Computed values

orthorhombic Cu2SiTe3 (Imm2, orthorhombic) / r2SCAN+rVV10 / E_f: -0.09 eV/atom
tetragonal ordered Mg0.5Cd0.5F2 (I4_1md, tetragonal) / PET-MAD-S 1.6 (machine-learned potential) / E_f: -3.14 eV/atom
K2PdSe10 (Pbam) / PBE0 / E_f: -0.46 eV/atom
Sc5Se4S (Immm) / r²SCAN / E_f: -1.86 eV/atom
orthorhombic GaAl2Sb3 (Pmn2_1, orthorhombic) / vdW-DF3-opt2 (remark: doubtful: it includes the strain energy of another functional's geometry) / E_f: -0.16 eV/atom
monoclinic InAl5P2Bi4 (Cm, monoclinic) / PET-MAD-S 1.6 (machine-learned potential) / E_f: -0.12 eV/atom
rhombohedral Mg2Zn3Se4Te (R3m, rhombohedral) / r²SCAN / E_f: -0.97 eV/atom
NiNb (P21/m) / r²SCAN / E_f: -0.15 eV/atom [observed: NiNb (phase not stated): formation enthalpy = -45.2 kJ/mol]
Rb2AgAuSe2 (P-6m2) / GGA-PBEsol / E_f: -0.65 eV/atom
LaCo2In5 (Immm) / r²SCAN / E_f: -0.18 eV/atom
monoclinic Ca3(AsO4)2 (C2/m, monoclinic) / r²SCAN / E_f: -2.44 eV/atom [observed: Ca3(AsO4)2 (R3c): formation enthalpy = -3298.7 kJ/mol, or -2.6299 eV/atom (single crystal, 298 K)]
hexagonal Ba2PtAuAs2 (P-6m2, hexagonal) / r2SCAN+rVV10 / E_f: -1.10 eV/atom
monoclinic Zr2HfTiSi4 (P2_1, monoclinic), 2/2 superlattice / PET-MAD-S 1.6 (machine-learned potential) / E_f: -0.89 eV/atom
tetragonal Sc5Si3 (I4/mcm, tetragonal) / r²SCAN / E_f: -0.76 eV/atom [observed: Sc5Si3 (P63/mcm): formation enthalpy = -0.9316 eV/atom (solute-solvent drop calorimetry at 1473 K)]
Y2SeS2 (Immm) / r2SCAN+rVV10 / E_f: -2.34 eV/atom
orthorhombic ThCoC2 (Amm2, orthorhombic) / r²SCAN / E_f: -0.33 eV/atom
tetragonal Sr2PtZn4Ga3 (P-4m2, tetragonal) / r²SCAN / E_f: -0.47 eV/atom
alpha-Bi2O3 (P21/c) / r2SCANh / E_f: -1.24 eV/atom [observed: formation enthalpy = -577 kJ/mol (298 K)]
orthorhombic CsLiPu2Se4 (Cmcm, orthorhombic) / r2SCAN+rVV10 / E_f: -1.79 eV/atom
monoclinic PbH2F6 (C2/c, monoclinic) / r2SCAN+rVV10 / E_f: -1.87 eV/atom
NaMn2VF8 (Cmmm) / r2SCAN+U / E_f: -3.05 eV/atom
tetragonal Co2PdNi9 (P4/mmm, tetragonal) / SCAN+rVV10 (remark: doubtful: it includes the strain energy of another functional's geometry) / E_f: 0.00 eV/atom
cubic BaCuP (P2_13, cubic) / r²SCAN / E_f: -0.87 eV/atom
orthorhombic Mg2RuIn (Imm2, orthorhombic) / r²SCAN / E_f: -0.12 eV/atom